Simulation summary

crystal & space group & case & method & remark & result & expt. \\
\hline
CdPb$_3$Sn$_2$Te$_6$ & Pm & 3 GPa & PBEsol & - & unit cell dimension a 6.232 Å; unit-cell parameter b 4.375 Å; c-axis lattice parameter 13.11 Å; ρ 8.069 g/cm^3; average nearest-neighbour interatomic distance 3.057 Å; average nearest-neighbor distance at the 6-coordinate Te site 3.101 Å & - \\
2H-ScCuO$_2$ & P6$_3$/mmc & Si-on-O substitution, 25% Si substitution & r2SCAN & - & unit cell dimension a 3.210 Å; c-axis lattice parameter 12.81 Å; d$_{avg}$ (doped site to nearest atom) 2.191 Å; relative change in volume per atom 12.41 % & - \\
rutile-type MnF$_2$ & - & - & PBE+D3 & D3 may have made this false & unit cell dimension a 4.890 Å; c-axis lattice parameter 3.312 Å & a = 4.873, c = 3.31 Å (rutile) \\
Bi$_2$S$_2$Te & C2/m & uniaxial [100] strain of -1.5% & r2SCAN+D3(BJ) & - & unit cell dimension a 7.091 Å; unit-cell parameter b 4.179 Å; c-axis lattice parameter 9.941 Å; ρ 7.058 g/cm^3; average nearest-neighbour interatomic distance 2.830 Å; smallest first-neighbour distance of sulfur 2.732 Å & - \\
chalcopyrite CuInTe$_2$ & - & - & r2SCAN & - & unit cell dimension a 6.232 Å; c-axis lattice parameter 12.488 Å & a = 6.179, c = 12.365 Å (chalcopyrite, 298 K) \\
AmI$_2$ & P2$_1$/c & - & PBEsol & doubtful & unit cell dimension a 7.236 Å & a = 7.677, b = 8.311, c = 7.925 Å (diffraction, on the paper's own axes) \\
GaAl$_5$N$_4$P$_2$ & P3m1 & - & r2SCAN & - & unit cell dimension a 3.339 Å; c-axis lattice parameter 16.52 Å; ρ 3.360 g/cm^3; average nearest-neighbour interatomic distance 1.977 Å; smallest first-neighbour distance of gallium 1.979 Å; maximum first-shell bond length around gallium 2.203 Å & - \\
MgHg$_4$Te$_5$ & R3m & - & r2SCAN & - & unit cell dimension a 4.640 Å; c-axis lattice parameter 56.56 Å & - \\
PdNi2Ge4 & R-3m & +1.5% biaxial strain in the (0001) plane & r2SCAN & - & unit cell dimension a 3.867 Å; c-axis lattice parameter 25.15 Å; ρ 7.868 g/cm^3; average nearest-neighbour interatomic distance 2.446 Å; smallest first-neighbour distance of germanium 2.387 Å; maximum first-shell bond length around germanium 2.992 Å & - \\
MgAgSn & I4/mmm & - & r2SCAN & - & unit cell dimension a 3.263 Å; c-axis lattice parameter 24.41 Å; ρ 6.411 g/cm^3; average nearest-neighbour interatomic distance 2.916 Å; closest atom–atom distance 2.846 Å & - \\
LiCd$_2$InTe$_4$ & I$\bar{4}$2m & - & PBEsol & - & unit cell dimension a 6.459 Å; c-axis lattice parameter 12.78 Å; ρ 5.337 g/cm^3; average nearest-neighbour interatomic distance 2.757 Å & - \\
Mg$_3$Mn$_3$Se$_4$Te$_2$ & P3m1 & (0001)-plane biaxial strain: +1% & HSE06 & not the ground state & unit cell dimension a 4.359 Å; c-axis lattice parameter 21.03 Å; ρ 3.881 g/cm^3; average nearest-neighbour interatomic distance 2.607 Å; smallest first-neighbour distance of selenium 2.560 Å; maximum first-shell bond length around selenium 2.630 Å & - \\